With DFT (PBEsol), we obtain for alpha′-CoFe a cell length a of 2.801 angstrom, a density of 8.677 g/cm³ and a mean nearest-neighbour (NN) spacing of 2.425 angstrom. Experimentally, it has a = 2.857 Å (CsCl type) and a density of 8.2 g/cm³ (wairauite).
With DFT (r2SCAN), we obtain for HfTi2AlN (Cmcm) a cell length a of 3.125 angstrom, a lattice parameter b of 10.78 angstrom, a lattice constant c of 8.756 angstrom, a density of 7.096 g/cm³, a mean nearest-neighbour (NN) spacing of 2.255 angstrom and a minimum nearest-neighbour distance of 2.091 angstrom.
Calculations on MgPdGa (#189) with DFT (r2SCAN) yield a cell length a of 7.386 angstrom, a lattice constant c of 3.084 angstrom, a density of 6.854 g/cm³, a mean nearest-neighbour (NN) spacing of 2.684 angstrom and a minimum nearest-neighbour distance of 2.637 angstrom.
Calculations on InGa2TeSe2 (#156) (biaxially strained by -2% in the (0001) plane) with HSE06+D3 yield a cell length a of 3.876 angstrom, a lattice constant c of 25.69 angstrom, a density of 5.363 g/cm³, a mean nearest-neighbour (NN) spacing of 2.553 angstrom, a shortest bond length from Se to its first coordination sphere of 2.493 angstrom and a longest Se–X distance (X = first-shell neighbor) of 2.604 angstrom.
With r²SCAN+D3(BJ), we obtain for In2Ga2SSe3 (#156) a cell length a of 3.843 angstrom and a lattice constant c of 32.87 angstrom.
Calculations on ZrS3 (P21/m) with vdW-DF2 yield a cell length a of 5.320 angstrom, a lattice parameter b of 3.737 angstrom, a lattice constant c of 9.333 angstrom and a β of 96.68 degrees. As measured, it has a = 5.12, b = 3.62, c = 8.98 Å (powder X-ray diffraction, on the paper's own axes).
With optB86b-vdW, we obtain for zinc-blende ZnS (#216) a cell length a of 5.403 angstrom. In experiments on it, a = 5.423 Å (zincblende, 298 K).
Calculations on GaV4S8 (F-43m) with r²SCAN+D4 yield a cell length a of 9.660 angstrom. Measurements on it find a = 9.665 Å (295 K, synchrotron powder X-ray diffraction).
With DFT (PBEsol), we obtain for t-Te a cell length a of 4.314 angstrom, a lattice constant c of 5.962 angstrom, a density of 6.615 g/cm³ and a mean nearest-neighbour (NN) spacing of 2.911 angstrom. As measured, it has a = 4.457, c = 5.927 Å (trigonal (A8)) and a density of 6237 kg/m³ (hexagonal, 298 K).
With DFT (r2SCAN), we obtain for Ba4Zr3PbO12 (#229) a cell length a of 8.445 angstrom, a density of 6.739 g/cm³ and a mean nearest-neighbour (NN) spacing of 2.271 angstrom.
With DFT (r2SCAN), we obtain for CuCoGaO4 (Imma) (remark: not the ground state) a cell length a of 5.824 angstrom, a lattice parameter b of 5.849 angstrom and a lattice constant c of 8.352 angstrom.
With DFT (r2SCAN), we obtain for V3Ni2 (#139) (uniaxially strained by -1% along [001]) a cell length a of 2.508 angstrom, a lattice constant c of 18.88 angstrom, a density of 7.557 g/cm³, a mean nearest-neighbour (NN) spacing of 2.508 angstrom, a shortest bond length from Ni to its first coordination sphere of 2.508 angstrom and a longest Ni–X distance (X = first-shell neighbor) of 2.569 angstrom.
With DFT (r2SCAN), we obtain for a Ga atom occupying an Al lattice site in YAlGeO5 (#55) (substituted fraction x = 1/4) a cell length a of 7.257 angstrom, a lattice parameter b of 8.364 angstrom, a lattice constant c of 5.638 angstrom, an average nearest-neighbor distance at the 6-coordinate dopant site of 1.958 angstrom and an atomic volume change ΔΩ/Ω_0 of 1.028 %.
With DFT (r2SCAN), we obtain for CuAuSn (#139) (uniaxially strained by +3% along [110]) a cell length a of 4.168 angstrom, a lattice constant c of 12.63 angstrom, a density of 11.49 g/cm³, a mean nearest-neighbour (NN) spacing of 2.683 angstrom, a shortest bond length from Au to its first coordination sphere of 2.654 angstrom and a longest Au–X distance (X = first-shell neighbor) of 3.015 angstrom.
Calculations on MoN (#194) (uniaxially strained by +1.6% along [1-100]) with DFT (r2SCAN) yield a cell length a of 2.878 angstrom, a lattice constant c of 11.35 angstrom, a density of 9.064 g/cm³, a mean nearest-neighbour (NN) spacing of 2.157 angstrom, a shortest bond length from Mo to its first coordination sphere of 2.138 angstrom and a longest Mo–X distance (X = first-shell neighbor) of 2.219 angstrom. In experiments on unstrained MoN (hexagonal), the density is 9.2 g/cm³ (298 K).
Calculations on MnCoPt6 (P4/mmm) with DFT (r2SCAN) (remark: not the ground state) yield a cell length a of 3.882 angstrom and a lattice constant c of 7.826 angstrom.
With hybrid DFT (HSE06), we obtain for BaSbAsO6 (P312) a cell length a of 5.106 angstrom, a lattice constant c of 5.819 angstrom, a density of 5.434 g/cm³, a mean nearest-neighbour (NN) spacing of 1.953 angstrom, a shortest bond length from O to its first coordination sphere of 1.843 angstrom and a longest O–X distance (X = first-shell neighbor) of 1.982 angstrom.
Calculations on orthoferrite SmFeO3 (Pnma) with revPBE+D3 yield a cell length a of 5.667 angstrom, a lattice parameter b of 7.695 angstrom and a lattice constant c of 5.366 angstrom. Experimentally, it has a = 5.402, b = 5.591, c = 7.711 Å (orthorhombic perovskite, 300 K, Pbnm setting, powder XRD, on the paper's own axes).
With hybrid DFT (HSE06), we obtain for GaAl2As3 (#156) (biaxially strained by +1.2% in the (0001) plane) a cell length a of 4.061 angstrom, a lattice constant c of 19.55 angstrom, a density of 4.146 g/cm³, a mean nearest-neighbour (NN) spacing of 2.460 angstrom, a shortest bond length from Al to its first coordination sphere of 2.457 angstrom and a longest Al–X distance (X = first-shell neighbor) of 2.476 angstrom.
With DFT (r2SCAN), we obtain for SrRh6Sn3As (#187) a cell length a of 7.506 angstrom, a lattice constant c of 4.011 angstrom, a density of 9.638 g/cm³ and a mean nearest-neighbour (NN) spacing of 2.618 angstrom.
Calculations on Mo substituting for W in WAlO4 (Cmmm) (1 in 4) with DFT (r2SCAN) yield a cell length a of 6.330 angstrom, a lattice parameter b of 6.626 angstrom, a lattice constant c of 2.830 angstrom, an average nearest-neighbor distance at the 6-coordinate dopant site of 1.987 angstrom and an atomic volume change ΔΩ/Ω_0 of -0.052 %.
Calculations on Sc3InN4 (#221) (at 6 GPa) with DFT (r2SCAN) yield a cell length a of 4.512 angstrom, a density of 5.528 g/cm³, a mean nearest-neighbour (NN) spacing of 2.256 angstrom, a shortest bond length from N to its first coordination sphere of 2.256 angstrom, a longest N–X distance (X = first-shell neighbor) of 2.256 angstrom and a ΔV/V_0 of -2.746 %.
With DFT (r2SCAN), we obtain for Sr2MgNbO6 (C2/m) (+1.5% biaxial strain in the (001) plane) a cell length a of 9.940 angstrom, a lattice parameter b of 5.735 angstrom, a lattice constant c of 5.652 angstrom, a density of 4.948 g/cm³, a mean nearest-neighbour (NN) spacing of 2.124 angstrom and a shortest bond length from Nb to its first coordination sphere of 1.981 angstrom.
With AM05, we obtain for Cd2SiO4 (Fddd) a cell length a of 6.030 angstrom, a lattice parameter b of 9.883 angstrom and a lattice constant c of 11.804 angstrom. Measurements on it find a = 6.011 Å (single crystal, single-crystal X-ray diffraction, on the paper's own axes).